Calculated properties

Q: What does PBE give for InScN₂ (space group P4̄m2) (ε_biax = -1% in the (001) plane)?
A: The theoretical direct band gap is 1.819 eV.

Q: What does PBEsol give for Ba₅P₄ (space group Pnma)?
A: The theoretical direct band gap is 0.956 eV.

Task: estimate the PBE result for 3C-silicon carbide (under +3.6% shear between [001] and [110]).
Answer: theoretical direct band gap 4.280 eV
Experimentally, unstrained SiC (cubic, F-43m) has a smallest direct gap of 6.0 eV (300 K).

Q: What does LDA give for W3MoTe8 (space group P-6m2)?
A: The theoretical direct band gap is 0.867 eV.

Task: estimate the HSE06 result for Rb2PtC2 (space group P-3m1).
Answer: theoretical direct band gap 1.746 eV

Q: What does HSE06@PBE give for Sn₂ZnCdO₆ (space group R3)?
A: The theoretical direct band gap is 3.011 eV.

Q: What does HSE06 give for Ge₅Si₃ (space group P3m1) ([112̄0] axis strained uniaxially by -1%) (remark: doubtful: the step to a band edge, which was taken from another method's bands, may not hold here)?
A: The theoretical direct band gap is 0.892 eV.

Task: estimate the HSE06 result for ceria (cerium dioxide) (space group Fm3̄m) ((001) in-plane biaxial strain of +2.25%, no out-of-plane cell relaxation).
Answer: theoretical direct band gap 3.406 eV
In the lab, unstrained CeO2 (cubic fluorite, Fm-3m) shows a smallest direct gap of 3.27 eV (powder, UV-vis absorption).

Q: What does r2SCAN give for NiHfSi (space group F4̄3m) (under 4 GPa pressure)?
A: The theoretical direct band gap is 1.433 eV.

Task: estimate the PBE0 result for rock-salt barium sulfide (space group Fm3̄m) (ε_biax = +1.5% in the (111) plane).
Answer: theoretical direct band gap 4.143 eV
As measured, unstrained BaS (NaCl type, Fm-3m) has a smallest direct gap of 3.94 eV (single crystal, 2 K, direct gap at X point).

Task: estimate the PBEsol result for glaserite-type Cr₂NaK₃O₈ (under 3 GPa pressure).
Answer: theoretical direct band gap 2.945 eV

Q: What does PBE0@PBE give for ZrSiC₂ (space group R3m)?
A: The theoretical direct band gap is 2.467 eV.

Task: estimate the GW (G0W0 from PBE) result for zinc-blende aluminum phosphide (space group F4̄3m) (ε_biax = +1% in the (001) plane).
Answer: theoretical direct band gap 4.037 eV
As measured, unstrained AlP (cubic, F-43m) has a smallest direct gap of 3.6 eV (4.2 K, at Γ point).

Q: What does PBEsol give for GaIn₂N₃ (space group P3̄m1)?
A: The theoretical direct band gap is 0.620 eV.

Task: estimate the HSE06 result for AlGa₃P₄ (space group P3m1).
Answer: theoretical direct band gap 2.382 eV

Q: What does HSE06@PBE give for Al₄NAs₃ (space group I4̄2m)?
A: The theoretical direct band gap is 1.443 eV.

Task: estimate the PBEsol result for ReCsN₂F₂ (space group C2/c) ([100] axis strained uniaxially by -1%).
Answer: theoretical direct band gap 1.050 eV

Q: What does WC give for NaCl-type strontium selenide (ε_biax = -3% in the (001) plane)?
A: The theoretical direct band gap is 2.435 eV.
As measured, unstrained SrSe (NaCl structure, Fm-3m) has a smallest direct gap of 4.47 eV (2 K, at X).

Task: estimate the HSEsol result for an isolated sheet of GaInSe₂ (2L, θ = 180°, Se-over-hollow registry).
Answer: theoretical direct band gap 1.768 eV

Q: What does HSE06 give for GaYN₂ (space group P4̄m2) (under 2.5 GPa pressure)?
A: The theoretical direct band gap is 2.871 eV.

Q: What does HSEsol give for a (112̄0)-oriented Pb₅S₃SeTe surface (space group R3m) (slab thickness = 8.6 Å)?
A: The theoretical direct band gap is 1.697 eV.

Task: estimate the PBE result for a (112̄0)-oriented GaAgCs₂Cl₆ surface (space group P3̄m1) (slab thickness = 14.8 Å).
Answer: theoretical direct band gap 2.247 eV

Q: What does GW (G0W0 from PBE) give for c-boron nitride?
A: The theoretical direct band gap is 11.04 eV.
When BN (hexagonal layered, P63/mmc) is measured, the smallest direct gap is 6.36 eV (film, 300 K, photocurrent excitation spectroscopy).

Task: estimate the PBE0@PBE result for TlBiTe₂ (thallium bismuth telluride) (space group R3̄m).
Answer: theoretical direct band gap 0.924 eV

Q: What does PBE0@PBE give for In₅P₄As (space group Imm2)?
A: The theoretical direct band gap is 1.401 eV.

Q: What does B3LYP give for CuAu-ordered Ga₂PAs?
A: The theoretical direct band gap is 2.300 eV.
When GaP0.5As0.5 (alloy, F-43m) is measured, the smallest direct gap is 2.04 eV (polycrystal, 1e+17 carriers per cm³, 300 K, electroreflectance).

Task: estimate the HSE06@PBE result for Ca2AsBr (space group R-3m) (on the lattice of Ca2AsI).
Answer: theoretical direct band gap 2.136 eV

Task: estimate the revPBE result for Y₂MgTe₄ (space group P6̄m2).
Answer: theoretical direct band gap 1.223 eV